First-principles data

Al$_3$Sr$_3$Si$_2$SbO$_{14}$ (#150), (0001)-plane biaxial strain: -0.75% by r2SCAN meta-GGA => computed bandgap 4.92 eV
Rb$_3$CsTe$_2$ (#115) by HSEsol => computed bandgap 2.53 eV
barium zinc fluoride (#36) by GW (G0W0 from r2SCAN) => computed bandgap 8.95 eV
Mg$_2$C$_2$AsP$_3$ (#5), spin-unpolarized by HSE06 hybrid DFT => computed bandgap 0.31 eV
C$_3$H$_6$N$_2$S (#14), at 0.5 GPa by HISS => computed bandgap 5.42 eV
Cu$_2$ThSb$_2$ (#164) by DFT (PBEsol) => computed bandgap 0.00 eV
zinc silicate (#62) by r2SCAN meta-GGA => computed bandgap 3.43 eV [lab value: Zn2SiO4 (willemite, R-3): band gap 5.4 eV]
KNaNb2O6 (P4/mmm), 1 + 1 superlattice by LDA (VWN) => computed bandgap 1.56 eV
Sr3Ga2O6 (I4/mmm) by HSEsol => computed bandgap 2.92 eV
silicon phosphide (#164) by GW (G0W0 from r2SCAN) => computed bandgap 1.86 eV [lab value: SiP (Cmc21): band gap 1.71 eV]
orthorhombic calcium stannate by HSE06 hybrid DFT => computed bandgap 4.19 eV [lab value: optical gap 4.44 eV (at an unstated temperature)]
Pd$_3$WTi$_4$ (#123) by r2SCAN meta-GGA => computed bandgap 0.00 eV
WV$_3$S$_6$ (#182) by HSE06 hybrid DFT => computed bandgap 0.62 eV
I$_2$Cl (#5) by r2SCAN+rVV10 => computed bandgap 1.57 eV
Sn$_2$H$_2$Cl$_4$ (#14), (001)-plane biaxial strain: +1% by PBE0 => computed bandgap 5.09 eV
Ca2RuSbO6 (C2/m), on the lattice of Ca2RuBiO6 by HSE06 hybrid DFT => computed bandgap 1.51 eV